Calculated properties

## Co3Ni (P4/mmm)
DFT (r2SCAN) results
volume per atom: 11 Å3/atom

## trigonal Al2CoCuNi (P3m1, #156), under 9 GPa pressure
DFT (r2SCAN) results
volume per atom: 12 Å3/atom

## CsLi2P (R-3m)
r2SCAN+rVV10 results
volume per atom: 25 Å3/atom

## rhombohedral CuSr (R-3m, #166), uniaxial strain ε = -3% along [0001]
hybrid DFT (HSE06) results
volume per atom: 32 Å3/atom

## hexagonal MgMoN2 (P63/mmc, #194)
DFT (r2SCAN) results
volume per atom: 10 Å3/atom
lab value: volume = 9.68 Å³/atom (298 K, diffraction)

## Ga6Al2Se5S3 (P3m1), +1.5% biaxial strain in the (0001) plane
HSE06+D3 results
volume per atom: 25 Å3/atom

## tetragonal HfSbTi (I4/mmm, #139)
DFT (r2SCAN) results
volume per atom: 21 Å3/atom

## monoclinic Al4Sc4Y5 (C2/m, #12)
DFT (r2SCAN) results
volume per atom: 25 Å3/atom

## tetragonal ordered Mo0.5W0.5V4 (P4/n, #85), periodic 2/2 multilayer
MACE-MPA-0 (machine-learned potential) results
volume per atom: 14 Å3/atom

## tetragonal EuIn2Y (P4/mmm, #123)
DFT (r2SCAN) results
volume per atom: 28 Å3/atom

## monoclinic AgBaSbSe3 (P21/m, #11)
DFT (PBEsol) results
volume per atom: 27 Å3/atom

## Pb3GeO8 (P2)
DFT (r2SCAN) results
volume per atom: 13 Å3/atom